Br1 Ca2 O4 P1 (No. 57) / DFT (r2SCAN) / atomic volume: 15 Å³/atom
Gd1 Ge1 Sc1 (No. 139) / DFT (r2SCAN) / atomic volume: 24 Å³/atom
Au1 Cu1 Pd2 Sn2 (No. 156), -0.5% uniaxial strain parallel to [1-100] / HSE12 / atomic volume: 17 Å³/atom
Ba2 Bi1 Nb1 O6 (No. 12), non-spin-polarized / hybrid DFT (HSE06) / atomic volume: 16 Å³/atom
Cs3 H1 O8 Se2 (No. 15) / DFT (r2SCAN) / atomic volume: 20 Å³/atom; vs lab value: volume = 19.81 Å³/atom (diffraction)
Ga2 Sc3 Y1 (No. 26) / DFT (r2SCAN) / atomic volume: 23 Å³/atom
nevskite (BiSe) (P-3m1), -0.75% uniaxial strain along [1-100] / vdW-DF3-opt1 / atomic volume: 29 Å³/atom; vs lab value: unstrained BiSe (Fm-3m): volume = 26.87 Å³/atom (diffraction)
Al4 O10 Ti1 Zr1 (No. 38) / DFT-PBEsol / atomic volume: 11 Å³/atom
I1 Nd1 O1 (No. 129) / rVV10 / atomic volume: 25 Å³/atom
As1 Ga1 Ge1 Se1 (No. 156) / PET-OMAD-S+D3(BJ) (machine-learned potential) / atomic volume: 22 Å³/atom
Rb2 S2 Se1 Sn2 (No. 12) / r2SCAN+rVV10 / atomic volume: 31 Å³/atom
rhombohedral lanthanum aluminate (No. 167) / DFT (r2SCAN) / atomic volume: 11 Å³/atom; vs lab value: volume = 11.05 Å³/atom (diffraction)
Hg5 Se1 Te4 (No. 119) / SevenNet-l3i5 (machine-learned potential) / atomic volume: 36 Å³/atom
Al5 As1 Ga3 Sb7 (No. 160) / DFT (r2SCAN) / atomic volume: 28 Å³/atom
Co6 Fe1 Zr2 (No. 12) / DFT (r2SCAN) / atomic volume: 13 Å³/atom
Mg5PdIn6 (Immm) / DFT (r2SCAN) / atomic volume: 22 Å³/atom
Ag1 Al3 Pr1 (No. 107) / TM (remark: doubtful: the cell isn't fully relaxed) / atomic volume: 20 Å³/atom
Ag1 Br6 Cs2 Cu2 (No. 12) / r2SCAN+U+rVV10 / atomic volume: 31 Å³/atom
S7 Sn3 Te1 V1 (No. 156) / r2SCAN+D3(BJ) / atomic volume: 23 Å³/atom
C2 S1 Sn1 V4 (No. 187) / DFT (r2SCAN) / atomic volume: 12 Å³/atom
Pd5Pb7 (I4mm) / SG4 / atomic volume: 23 Å³/atom
Al1 In2 N3 (No. 36) / HSEsol / atomic volume: 13 Å³/atom
Cu1 Sr3 (No. 62) / DFT (r2SCAN) / atomic volume: 41 Å³/atom
Mn2 Ru3 V1 (No. 123) / DFT (r2SCAN) / atomic volume: 14 Å³/atom